DFT results

1. Sr2GeSe4 (Ama2): DSH calculated electronic band gap 3.37 eV; vs experimental value: band gap = 2.0 eV (optical)
2. Cs2SnI5Cl (I4mm): HSE06 calculated electronic band gap 1.01 eV
3. Sr23MgNi24O72 (Cm, no. 8): r2SCAN+U calculated electronic band gap 1.74 eV
4. Sr2Sb2O2Se3 (C2/m, no. 12): HSE06 calculated electronic band gap 1.21 eV; vs experimental value: Sr2Sb2O2Se3 (P21/c): band gap = 1.72 eV (powder, diffuse reflectance)
5. Nb4Ru5Al (P4/mmm, no. 123): r²SCAN calculated electronic band gap 0.00 eV
6. Na3Ac2PuSe6 (C2/m, no. 12): r2SCAN+rVV10 calculated electronic band gap 0.98 eV
7. Na2MoO2F4 (P2_1/c, no. 14): HSE06 calculated electronic band gap 5.26 eV
8. PdC (P-1): r2SCAN+rVV10 calculated electronic band gap 0.00 eV